{"formula": "orthorhombic Rh2Cu3Zn3", "sg": "Pmmm, no. 47", "xc": "DFT-r2SCAN", "reflectance at a wavelength of 450 nm [%]": 53, "reflectance at a wavelength of 550 nm [%]": 55, "reflectance at a wavelength of 633 nm [%]": 56, "reflectance at a wavelength of 650 nm [%]": 57}
{"formula": "monoclinic HfO2", "sg": "P21/c", "case": "interstitial Mo", "xc": "DD-RSH-CAM", "remark": "further charges may be stable", "triple donor level (3+/2+) above Ev [eV]": 3.48, "triple donor level (3+/2+) below Ec [eV]": 3.39, "double donor level (2+/+) above Ev [eV]": 4.10, "double donor level (2+/+) below Ec [eV]": 2.77, "donor level (+/0) above Ev [eV]": 5.19, "donor ionization energy (+/0) [eV]": 1.68}
{"formula": "tetragonal LaVNiP2", "sg": "I-4m2, no. 119", "xc": "DFT-r2SCAN", "lanthanum 5d density of states at the Fermi energy per eV per lanthanum atom": 0.41, "lanthanum 4f density of states at the Fermi energy per eV per lanthanum atom": 0.069, "vanadium 3d density of states at the Fermi energy per eV per vanadium atom": 0.50, "nickel 3d density of states at the Fermi energy per eV per nickel atom": 0.27, "phosphorus 3p density of states at the Fermi energy per eV per phosphorus atom": 0.093}
{"formula": "SrYAgSe3", "sg": "C2/m", "xc": "r2SCAN+rVV10", "distance between the nearest silver and selenium atoms [Å]": 2.63, "distance between the nearest yttrium and selenium atoms [Å]": 2.86, "distance between the nearest strontium and selenium atoms [Å]": 3.09}
{"formula": "monoclinic Ni3V(PO4)4", "sg": "Pm, no. 6", "xc": "r2SCAN+U", "charge-current spin polarization Pj [%]": 100}
{"formula": "trigonal CaLaPt2P2", "sg": "P-3m1, no. 164", "xc": "DFT-r2SCAN", "crystal density [g cm⁻³]": 8.51, "energy above the convex hull of competing phases [meV per atom]": 7, "E_coh [eV/atom]": 5.44, "D(EF) [per eV per atom]": 0.19}
{"formula": "triclinic C26H18Se2", "sg": "P-1, no. 2", "case": "at 2 GPa", "xc": "HSE06+D3", "distance from hydrogen to the furthest atom in its first coordination sphere [Å]": 1.083, "volume strain εV [%]": -12.14}
{"formula": "rhombohedral Sr6YAl(BO3)6", "sg": "R-3, no. 148", "case": "Li incorporated on the Sr sublattice, under the most favorable growth conditions for the defect", "xc": "r2SCAN with HSE06 band edges", "remark": "further charges may be stable", "defect formation energy E^f for a mid-gap Fermi level [eV]": 0.13}
{"formula": "α-quartz germanium dioxide", "sg": "P3121, no. 152", "case": "Hf–vacancy complex (Hf(Ge)–V(Ge))", "xc": "PBE0", "remark": "Hf_Ge–v_Ge(-2) can rearrange into a lower defect", "double acceptor level (-/2-) above Ev [eV]": 4.91}
{"formula": "tetragonal Au5Zn4Pb", "sg": "P4/mmm, no. 123", "xc": "WC", "remark": "doubtful: it includes the strain energy of another functional's geometry", "formation enthalpy [eV/atom]": -0.16}
{"formula": "R-3m SrCN2(01-12) on Ia-3 La2O3(110)", "xc": "r2SCAN+rVV10 with HSE06 band edges", "valence band step from La2O3 to SrCN2 [eV]": 1.11, "conduction band step from La2O3 to SrCN2 [eV]": 0.61}
{"formula": "tetragonal CaLaSn", "sg": "I4/mmm, no. 139", "case": "119Sn Mössbauer spectrum", "xc": "DFT-r2SCAN", "isomeric shift of Sn referred to CaSnO3 or SnO2 [mm/s]": 1.81, "nuclear quadrupole splitting of Sn [mm/s]": 0.06, "electric field gradient Vzz at Sn [×10²¹ V/m²]": -0.68, "EFG asymmetry parameter η at the Sn site": 0.00}
{"formula": "amorphous silicon-oxygen (33.3 at.% Si and 66.7 at.% O)", "case": "As incorporated on the Si site, averaged across sites, EF - E_VBM = 0 eV, reservoirs: black arsenic and elemental silicon", "xc": "DFT-r2SCAN", "remark": "the same calculation in HSE06 failed its lab check; a learned potential made the glass", "defect formation enthalpy in charge state +1 [eV]": 3.93, "defect formation enthalpy in charge state 0 [eV]": 6.79, "defect formation enthalpy in charge state -1 [eV]": 9.83}
{"formula": "orthorhombic Y5ZrIr6", "sg": "Cmmm, no. 65", "xc": "DFT-r2SCAN", "yttrium 4d occupation number per atom": 2.1, "mean energy of the filled yttrium 4d states measured from the Fermi level [eV]": -3.05, "zirconium 4d occupation number per atom": 2.8, "mean energy of the filled zirconium 4d states measured from the Fermi level [eV]": -3.26, "iridium 5d occupation number per atom": 8.1, "mean energy of the filled iridium 5d states measured from the Fermi level [eV]": -2.78}
{"formula": "orthorhombic Mg2Rh2B", "sg": "Cmmm, no. 65", "xc": "DFT-r2SCAN", "electric field gradient Vzz at B [×10²¹ V/m²]": 1.78, "EFG asymmetry parameter η at the B site": 0.24, "size of the B NMR quadrupolar coupling CQ [MHz]": 1.75, "max. NQR freq. (B) [MHz]": 0.883}
{"formula": "trigonal SrPtRhO6", "sg": "P312, no. 149", "xc": "DFT-r2SCAN", "maximum spin moment within an atomic sphere [μB]": 0.91}
{"formula": "Ba2Nd2Fe4O11", "sg": "Cmmm", "xc": "DFT-r2SCAN", "AFM transition temperature TN with 4f local moments omitted [K]": 748, "MFA critical temperature neglecting the 4f magnetic moments [K]": 1080, "Curie–Weiss temperature excluding 4f moments [K]": -1050, "bandwidth of the spin-wave dispersion [meV]": 129, "maximum magnon velocity [km/s]": 44}
{"formula": "triclinic Ti4SnO10", "sg": "P-1, no. 2", "xc": "DFT-HSE06", "magnetization M [Bohr magnetons per atom]": 0.00}
{"formula": "triclinic KAlH4P4O14", "sg": "P-1, no. 2", "case": "p-type transport", "xc": "HSE06 with spin–orbit coupling", "Seebeck coefficient at 600 K and a carrier concentration of 1e+18 cm⁻³ [μV K⁻¹]": 781, "Seebeck coefficient at 600 K and a carrier concentration of 1e+19 cm⁻³ [μV K⁻¹]": 582, "Seebeck coefficient at 600 K and a carrier concentration of 1e+20 cm⁻³ [μV K⁻¹]": 384, "Seebeck coefficient at 600 K and a carrier concentration of 1e+21 cm⁻³ [μV K⁻¹]": 182}
{"formula": "tetragonal BYF", "sg": "P4/mmm, no. 123", "xc": "DFT-r2SCAN", "formation enthalpy [eV/atom]": -4.33}
{"formula": "orthorhombic In5GaP6", "sg": "C222, no. 21", "case": "neutral P self-interstitial, simulation box of 24 atoms", "xc": "DFT-r2SCAN", "largest displacement magnitude among host-lattice atoms [Å]": 1.041}
{"formula": "InGaSb2", "sg": "P3m1", "xc": "DFT-PBEsol", "atomic volume [Å³ per atom]": 31.6}
{"formula": "triclinic PdP3O9", "sg": "P-1, no. 2", "xc": "DFT-r2SCAN", "elastic constant C44 [GPa]": 40.5, "elastic constant C55 [GPa]": 40.2, "elastic constant C66 [GPa]": 19.7, "elastic constant C14 [GPa]": -8.5, "elastic constant C15 [GPa]": -5.3, "elastic constant C16 [GPa]": -2.4}
{"formula": "trigonal GaMo3Te3", "sg": "P-3, no. 147", "xc": "r2SCAN+rVV10", "formation enthalpy [eV/atom]": -0.21}
{"formula": "CsAuF4", "sg": "Immm", "xc": "DFT-r2SCAN", "energy above hull (E_hull) [meV per atom]": 0.0, "E_coh [eV/atom]": 3.24, "crystal density [g cm⁻³]": 5.95, "formation energy with SOC [eV/atom]": -1.985}
{"formula": "Sc(SeO3)Br", "sg": "Pnma", "xc": "DFT-r2SCAN", "average Sc Bader charge [e]": 2.13, "average Se Bader charge [e]": 2.13, "average Br Bader charge [e]": -0.69, "average O Bader charge [e]": -1.19}
{"formula": "hexagonal indium monotelluride", "sg": "P63/mmc, no. 194", "xc": "r2SCAN+rVV10", "indium 5s density of states at the Fermi energy per eV per indium atom": 0.23, "indium 5p density of states at the Fermi energy per eV per indium atom": 0.10, "tellurium 5s density of states at the Fermi energy per eV per tellurium atom": 0.025, "tellurium 5p density of states at the Fermi energy per eV per tellurium atom": 0.24}
{"formula": "rhombohedral Nb8Si", "sg": "R-3, no. 148", "xc": "DFT-r2SCAN", "magnetization M [Bohr magnetons per atom]": 0.00}
{"formula": "triclinic C7H7BrN2O", "sg": "P-1, no. 2", "xc": "r2SCAN+rVV10", "carbon 2p occupation number per atom": 2.6, "mean energy of the filled carbon 2p states measured from the valence band edge [eV]": -5.59, "hydrogen 1s occupation number per atom": 0.6, "mean energy of the filled hydrogen 1s states measured from the valence band edge [eV]": -6.17, "oxygen 2p occupation number per atom": 4.6, "mean energy of the filled oxygen 2p states measured from the valence band edge [eV]": -3.49}
{"formula": "tetragonal Ta2NbW", "sg": "P4/mmm, no. 123", "xc": "DFT-r2SCAN", "L* value": 75, "color coordinate a*": 3, "b* (CIELAB color)": 0.00, "CIELAB chroma C*": 3}
{"formula": "orthorhombic cuprous chromite", "sg": "Cmcm, no. 63", "xc": "PBEsol+DMFT", "theoretical bandgap energy [eV]": 1.62, "observed": "CuCrO2 (R-3m): band gap 3.2 eV"}
{"formula": "YVO4", "sg": "I41/amd", "xc": "DFT-r2SCAN", "elastic stiffness c44 [GPa]": 49.98, "ν (Hill average)": 0.332, "aggregate compressional wave velocity VP [km/s]": 7.076, "polycrystalline transverse sound velocity [km/s]": 3.552, "Debye temperature derived from elastic moduli [K]": 500.1, "observed": "C44 48.2 GPa (zircon, 300 K, ultrasonic); YVO4 (I41/amd): Poisson's ratio 0.33 (single crystal, Nd-doped)"}